Computed values

At the r2SCAN+U level, MnGaF5 [C2/c, No. 15] shows a mean spins with what they induce (Mn) of 5 μB. At the r2SCAN+rVV10 level, Au(100) grown on Hf2Si(001) shows a work of separation of 4.47 J/m², a shortest distance across of 2.79 Å and a contact potential of 0.833 eV. At the r2SCAN+rVV10 with HSE06 band edges level, Cl on the Se site in InSe3 [P1, No. 1] (1a site (0.56, 0.9, 0.86), most favorable growth conditions for the defect) shows a formation energy with Fermi level in mid gap of 1.01 eV. According to r2SCAN, Sc2CoP [P21/m, No. 11] has a unscreened plasma energy of free electrons of 2.24 eV, a least unscreened plasma energy over polarisations of 1.25 eV, a lowest plasmon of 16.30 eV, a plasmonic quality −ε1/ε2 at 633 nm of 0.01, a sunlight absorbed by an opaque piece of 45 % and a daylight through a 10 nm film of 23 %. At the r2SCAN level, BaCaMg2In4 [R-3m, No. 166] shows a permittivity at 633 nm (ε1) of -8.8 and a permittivity at 633 nm (ε2) of 27. At the r2SCAN level, double perovskite Sr2MgTeO6(101) [I4/m, No. 87] shows a surface energy of 1.4 J/m2. At the r2SCAN level, TaMoN [P4/nmm, No. 129] shows a superconducting gap of 0.074 meV, a gap spread of 260 %, a London penetration depth of 42 nm, a coherence length of 1600 nm, a Sommerfeld coefficient with phonon enhancement of 2.3 mJ/(K² mol of formula units) and a states of both spins at Fermi level of 0.23 per eV per atom. At the r2SCAN+rVV10 level, ordered Mg0.5Hg0.5Se [Cm, No. 8] shows a mean Bader charge (Mg) of 1.65 e, a mean Bader charge (Hg) of 0.44 e and a mean Bader charge (Se) of -1.04 e. According to r2SCAN+rVV10, Ge2P2S6 [Pc, No. 7] (calculated at 300 K) has a lattice thermal conductivity of 1.2 W/(m K), an isotopically pure lattice thermal conductivity of 1.2 W/(m K), a lattice thermal conductivity in 100 nm grains of 0.89 W/(m K), a lattice thermal diffusivity of 0.74 mm²/s, an isochoric heat capacity of 1.57 MJ/(m³ K) and a heat capacity weighted anharmonic linewidth percent of frequency of 2.3. According to r2SCAN with HSE06 band edges, Sn on the Bi site in Bi6SeO12 [R-3, No. 148] has a unpaired electrons (charge +1) of 0.00, a unpaired electrons (charge 0) of 1 and a unpaired electrons (charge -1) of 0.00. At the r2SCAN level, MgGaF5 [C2221, No. 20] (calculated at 600 K) shows a cubic forces at classical thermal displacements percent of harmonic of 26, a four phonon percent of heat carrying phonons scattering of 11 and a tunnelling percent of conductivity of 23. At the r2SCAN level, Pd9PtGa2 [P4/mmm, No. 123] shows a states at the Fermi level of 0.90 per eV per atom. According to HSE06 with spin–orbit coupling, electrons in ZrS2 [R-3m] has a highest power factor over relaxation time (300 K) of 16 ×10¹⁰ W/(m K² s), a highest power factor over relaxation time (600 K) of 40 ×10¹⁰ W/(m K² s) and a highest power factor over relaxation time (900 K) of 74 ×10¹⁰ W/(m K² s). At the r2SCAN with HSE06 band edges level, the Y vacancy in yttrium gallium garnet (Y3Ga5O12) (remark: further charges may be stable) shows a transition level above valence band (-2/-3) of 2.39 eV and a transition level below conduction band (-2/-3) of 2.96 eV. At the r2SCAN+U level, Mn3O4F2 [P-1] shows a Curie Weiss temperature of 30 K. At the r2SCAN level, a (20-1)-oriented surface of lead sesquioxide (Pb2O3) [P21/c, No. 14] shows a surface energy of 0.5 J/m2. At the rVV10 level, GeSb2S4 [R-3m] (-1% biaxial strain in the (0001) plane) (remark: without LO-TO splitting) shows a top optical phonon of 278 cm-1. At the r2SCAN level, VFeNiSi [F-43m, No. 216] shows an interband ε2 (0.5 eV) of 48, an interband ε2 (0.75 eV) of 42, an interband ε2 (1 eV) of 26, an interband ε2 (1.25 eV) of 19, an interband ε2 (1.5 eV) of 18 and an interband ε2 (2 eV) of 19. At the r2SCAN with HSE06 band edges level, interstitial H in Zn4V2O9 [P21] shows a zero phonon line (hole capture at charge 0) of 3.01 eV, a relaxation energy (hole capture at charge 0) of 0.70 eV, a mean phonon energy (hole capture at charge 0) of 85 meV, a lower bound on the Huang Rhys factor (hole capture at charge 0) of 8.2, a classical barrier to nonradiative capture (hole capture at charge 0) of 1.91 eV and an emission peak if radiative (hole capture at charge 0) of 2.31 eV. According to r2SCAN+U+rVV10, K4VBr6 [R-3c, No. 167] has a largest spin moment within a sphere of 2.61 μB, a mean spin splitting in the top 1 eV of filled states of 0.001 eV, a mean spin splitting in the bottom 1 eV of empty states of 0.005 eV and a best other order less best altermagnet of 0.1 meV per magnetic atom. At the r2SCAN level, Fe2CoSnC [Cmmm] shows a theoretical band gap with spin-orbit coupling of 0.00 eV. According to r2SCAN, FeAgZn6 [P4/mmm, No. 123] has a shear modulus of 38.0 GPa, a Young's modulus of 102 GPa, a Poisson ratio of 0.34, a density of 8.26 g/cm³, a hydrostatic bulk modulus of 109 GPa and a universal anisotropy index of 1.3. According to HSE06 with spin–orbit coupling, n-type carriers in Ag2CuTaTe4 [P-42m, No. 111] has a Seebeck coefficient at 600 K (doping 1e+18 per cm³) of -683 μV/K, a Seebeck coefficient at 600 K (doping 1e+19 per cm³) of -485 μV/K, a Seebeck coefficient at 600 K (doping 1e+20 per cm³) of -290 μV/K and a Seebeck coefficient at 600 K (doping 1e+21 per cm³) of -115 μV/K. At the HSE06 level, SbCl4F [I-4, No. 82] shows a theoretical band gap of 2.8 eV. At the r2SCAN and r2SCAN+rVV10 level, ZnInGaTe2Se2 [P1, No. 1] (remark: signs depend on the cell's orientation) shows a Pockels coefficient (r52) of -4.66 pm/V, a Pockels coefficient (r41) of -4.61 pm/V, a Pockels coefficient (r63) of -4.28 pm/V, a Pockels coefficient (r43) of -1.03 pm/V, a Pockels coefficient (r22) of -0.79 pm/V and a Pockels coefficient (r32) of -0.69 pm/V. At the r2SCAN+rVV10 level, RbCaTaS4 [P21/m, No. 11] shows an electrons per atom (filled shells, Rb 4p) of 6.0, a band centre from the valence band top (filled shells, Rb 4p) of -9.79 eV, an electrons per atom (filled shells, Ta 5d) of 3.7, an electrons per atom (filled shells, S 3p) of 4.8 and a band centre from the valence band top (filled shells, S 3p) of -1.68 eV. In experiments on GaN (P63mc), the volume is 11.52 Å³/atom (diffraction). At the PET-OMAD-S (machine-learned potential) level, rock salt gallium nitride [Fm-3m, No. 225] shows a volume of 9 Å³/atom. At the HSE06 level, KHgInF6 [P-31c, No. 163] shows a theoretical band gap of 5.0 eV. At the r2SCAN level, 2H-LiTaSe2 shows a shear modulus of 52.7 GPa, a Young's modulus of 128 GPa, a Poisson ratio of 0.22, a density of 7.97 g/cm³, a hydrostatic bulk modulus of 74.0 GPa and a universal anisotropy index of 0.23. At the r2SCAN level, a (101)-oriented surface of titanyl sulfate (TiO(SO4)) [Pnma, No. 62] (terminated by O over 2 O and S) shows an outer atoms move out from slab middle (O) of 0.04 Å. At the optB88-vdW level, Y2CdAg [Fm-3m] shows a theoretical band gap of 0.0 eV. At the r2SCAN level, beryllium sulfide (BeS) [P42/mnm, No. 136] shows a lowest optical phonon at the zone centre (negative if imaginary) of 71.74 cm⁻¹, a mean lattice thermal conductivity at 300 K of 67.17 W/(m K), a lattice thermal conductivity across the c axis at 300 K of 53.76 W/(m K), a lattice thermal conductivity along the c axis at 300 K of 94.01 W/(m K) and a mean lattice thermal conductivity at 300 K with a single isotope of each element of 70.10 W/(m K).